Simulation summary

DFT-PBEsol predicts that CaCl2-type calcium dibromide in Pnnm (-1% strain applied along the [010] axis) has a lowest optical phonon at the zone centre (negative if imaginary) of 36.63 cm⁻¹, a mean electronic relative permittivity of 3.320 and a long-wavelength refractive index (mean over directions) of 1.822.
r2SCAN+U predicts that Pt2CrO6 in Pmn21 has a density of 9.24 g/cm³, an energy above competing phases of 44 meV/atom and a states at Fermi level of 0.16 per eV per atom.
DFT (r2SCAN) predicts that SrLa4Ti4O15 in P3c1 has a formation energy of -3.60 eV/atom.
DFT (r2SCAN) gives Zr3B2 in P63/mmc a formation energy of -0.60 eV/atom.
hybrid DFT (HSE06) gives KBaP in F-43m a computed least direct gap of 2.01 eV.
r2SCAN+D3 predicts that Mg(OH)2·H2O in P21 has a magnetic moment of 0.00 μB/atom.
HSEsol gives CdInAlTe4 in I-4 a computed band gap of 1.97 eV.
PET-OMat, Reuss's bound at 300 K (on a structure that the potential relaxed and DFT didn't) gives CuNi3O4 in Cmmm a Reuss bulk modulus at 300 K by a learned potential of 165 GPa.
HSE06+D3 gives Te5O12F6 in P-3 a volume of 12.0 Å³/atom.
DFT-PBEsol predicts that Cu2InScO4 in R-3m has a lowest optical phonon at the zone centre (negative if imaginary) of 44.45 cm⁻¹.
DFT (LDA) gives MoWRu4Co2 in P-6m2 (2 + 2 superlattice) (remark: doubtful) a volume of 13.0 Å³/atom.
PET-OMAD-S (machine-learned potential) predicts that rocksalt rubidium bromide in Fm-3m (under 1.5 GPa pressure) (remark: without LO-TO splitting) has a highest zone-center phonon of 104 cm-1. Measurements on RbBr (Fm-3m) find a highest zone-centre phonon of 88 cm⁻¹ (film, far-infrared transmission).
GW (G0W0 from PBE) predicts that zincblende zinc(II) selenide (+2% strain applied along the [111] axis) has a computed smallest direct gap of 2.269 eV. In experiments on unstrained ZnSe (F-43m), the band gap is 2.8 eV (0 K).
DFT (r2SCAN) predicts that MgAuGe in Imm2 (no spin) has a density of 8.82 g/cm³, a cohesive energy of 3.29 eV/atom and a states at Fermi level of 0.204 per eV per atom.
DFT (r2SCAN) gives LiSi2BO6 in C2 a density of 2.63 g/cm³ and a cohesive energy of 6.23 eV/atom.
r2SCAN+rVV10 gives EuMnSbF in P4/nmm a volume of 20.9 Å³/atom. Measurements on it find a volume of 21.93 Å³/atom (293 K, diffraction).